{"compound": "Mg2CdZnS4", "space_group": "Cm", "method": "vdW-DF3-opt1", "theoretical VBM–CBM gap [eV]": 2.16}
{"compound": "monoclinic NiSiO3", "space_group": "No. 15", "method": "r²SCAN+U", "Δa/a (%) per 1% ΔV/V": 0.18, "percentage b-axis strain at 1% volumetric strain": 0.46, "linear strain along c (%) per 1% increase in volume": 0.36}
{"compound": "rhombohedral RbNa3(NO3)4", "space_group": "No. 155", "method": "r²SCAN shifted to the HSE06 gap", "refractive index in the long-wavelength limit": 1.54, "high-frequency dielectric constant ε_∞": 2.36, "n at 589 nm": 1.55, "Δn (long-wavelength limit)": 0.262, "birefringence (λ = 589 nm)": 0.281, "Abbe number (ν_d)": 41}
{"compound": "CdCl2-type NiCl2", "space_group": "R-3m", "method": "r²SCAN0", "V/N [Å³/atom]": 21.2, "expt.": "volume = 20.31 Å³/atom (diffraction)"}
{"compound": "monoclinic CaAg2Sn2", "space_group": "No. 12", "method": "r²SCAN", "average Bader volume of Ca [Å^3]": 16.2, "average Bader volume of Ag [Å^3]": 23.3, "average Bader volume of Sn [Å^3]": 29.8}
{"compound": "DyNiIn", "space_group": "P-62m", "method": "r²SCAN", "ΔH_f [eV atom⁻¹]": -0.56}
{"compound": "rocksalt RbH", "space_group": "No. 225", "system": "dysprosium-on-rubidium substitution (Dy_Rb)", "method": "HSE06", "remark": "further charges may be stable; 4f levels left out", "(2+/1+) defect level above the top of the valence band [eV]": 2.76, "(2+/1+) defect level below the bottom of the conduction band [eV]": 1.14}
{"compound": "tetragonal CoMn2O4", "space_group": "No. 76", "method": "r²SCAN+U", "energy above the hull (EAH) [meV/atom]": 32, "mass per unit volume [g/cc]": 5.13}